First-principles data

r2SCAN meta-GGA predicts that cubic IrPTe (P2₁3, no. 198) (in the IrAsTe lattice) has a calculated smallest direct gap of 1.730 eV. HSE06 hybrid DFT gives rhombohedral PbSnO₃ (lead metastannate) (R-3, no. 148) a calculated smallest direct gap of 4.366 eV. Measurements on PbSnO3 (Fd-3m) find a band gap of 2.8 eV (powder, UV-vis diffuse reflectance). HSE06 hybrid DFT gives Pb2SSe (I41/amd) (at 2 GPa) a calculated smallest direct gap of 0.658 eV. Experiment gives PbS0.5Se0.5 (alloy, Fm-3m) at ambient pressure a band gap of 0.33 eV (300 K). WC gives zinc blende cadmium monosulfide (F-43m, no. 216) ((110) in-plane biaxial strain of +1%, no out-of-plane cell relaxation) a calculated smallest direct gap of 0.913 eV. As measured, unstrained CdS (cubic, F-43m) has a band gap of 2.41 eV. HSE06 hybrid DFT gives trigonal WAlInO₆ (P-31c, no. 163) (+2% equibiaxial strain in (0001)) a calculated smallest direct gap of 4.136 eV. HSE06 hybrid DFT gives rhombohedral Mg₄SSeTe₂ (R3m, no. 160) a calculated smallest direct gap of 2.431 eV. TPSSh predicts that rhombohedral Zn₃MgSTe₃ (R3m, no. 160) has a calculated smallest direct gap of 1.461 eV. DD-RSH-CAM predicts that La2O3 (R-3c) has a calculated smallest direct gap of 6.663 eV. Experiment gives La2O3 (C-form, Ia-3) an optical gap of 5.6 eV (film, onset of strong absorption, UV absorption edge). HSE12 predicts that orthorhombic Ca₂RbCl₅ (100) (Immm, no. 71) (8.4 Å slab) has a calculated smallest direct gap of 6.182 eV. GW (G0W0 from HSE06) predicts that 1T-hafnium(IV) sulfide ([1-100] axis strained uniaxially by +2%) has a calculated smallest direct gap of 3.128 eV. HSE06 hybrid DFT predicts that trigonal Al₃NP₂ (P3m1, no. 156) (-3% equibiaxial strain in (0001)) has a calculated smallest direct gap of 0.652 eV, an energy relative to the unstrained cell of 21.33 meV/atom and a mean in-plane stress, positive in tension of -7.150 GPa. sX-LDA predicts that tetragonal InAg₂BS₄ (I-4, no. 82) (+3% equibiaxial strain in (001)) has a calculated smallest direct gap of 2.087 eV.